DFT results

At the r2SCAN level, Fe3IrPt6 intermetallic (P21/m, No. 11) shows a Fe 3d contribution to N(EF) in states per eV per Fe atom of 0.77, an Ir 5d contribution to N(EF) in states per eV per Ir atom of 1.26 and a Pt 5d contribution to N(EF) in states per eV per Pt atom of 0.45.

According to r2SCAN+SOC, GeSbS (Pnna, No. 52) has an intrinsic a-axis conductivity normalised by the relaxation time τ at 900 K of 0.00049 ×10¹⁸ per Ω m s, a relaxation-time-normalized electrical conductivity of the undoped crystal parallel to the b axis at 900 K of 0.00065 ×10¹⁸ per Ω m s and an undoped conductivity σ along lattice vector c divided by scattering time τ at 900 K of 0.00067 ×10¹⁸ per Ω m s.

According to r2SCAN+rVV10, amorphous In0.43Zn0.28Ga0.2Hf0.09O1.405 (remark: a learned potential made the glass) has a dens. of 6.554 g/cm3, a tensile modulus of 109.004 GPa, an average cation CN of 5.084, an average distance between bonded atoms of 2.067 Å and an energy of formation of -1.989 eV per atom.

At the r2SCAN+U level, the molybdenum oxide MoO3 (P63/m, No. 176) shows a volume per atom of 15.4 Å³/atom. When MoO3 (Pnma) is measured, the volume is 12.69 Å³/atom (diffraction).

According to r2SCAN+rVV10, Fm-3m ScAs(100) on Pm-3m TbHg(110) has a W_sep of 1.55 J/m2, a smallest cross-interface atomic separation of 2.88 Å and a contact potential Vc of 0.62 eV.

At the r2SCAN+rVV10 level, rhombohedral Bi2Se3 (R-3m, No. 166) (at 300 K) shows a median vg (heat carriers, highest-κ direction) of 1.2 km/s and a median phonon lifetime (heat-carrying modes, κ_max direction) of 20 ps.

According to r2SCAN, Sr3DyRhO6 (R-3c) has a heat capacity per unit mass at constant volume and 298 K of 0.365 J/(g K).

According to mBEEF, HfOsCoGa intermetallic (F-43m, No. 216) has a volume per atom of 14.2 Å³/atom.

According to r2SCAN, the rubidium technetium fluoride RbTcF5 (C2/c, No. 15) has an electron effective mass mn* (density of states) of 7.5 m0, a CB effective density of states at 300 K of 5.1e+20 cm⁻³, an energy of the next same-spin conduction band above the lowest conduction band of 0.31 eV, a hole effective mass of 10 m0, a mh* (DOS) of 9.8 m0 and an effective density of states in the valence band at 300 K of 7.7e+20 cm⁻³.

According to r2SCAN+rVV10, CuGaTeSe (Cc, No. 9) (at 300 K) has a 50% thermal conductivity accumulation frequency of 35 cm⁻¹ and a 90% thermal conductivity accumulation frequency of 76 cm⁻¹.

At the r2SCAN+rVV10 level, the cubic MgO(100)/tetragonal AuI(001) interface shows a W_sep of 0.326 J/m2, a smallest cross-interface atomic separation of 3.40 Å and an interfacial dipole of -0.189 eV.

At the r2SCAN+rVV10 level, the copper tin arsenide CuSn2As3 (Cc, No. 9) (at 300 K) (remark: metallic, and in good metals electrons carry most of the heat; the lattice part leaves out scattering by electrons, so may be too high) shows a phononic part of the thermal conductivity for heat flow along the crystallographic a axis of 12 W m-1 K-1, a lattice contribution to the b-axis thermal conductivity of 11 W m-1 K-1 and a LTC along the c-axis of 12 W m-1 K-1.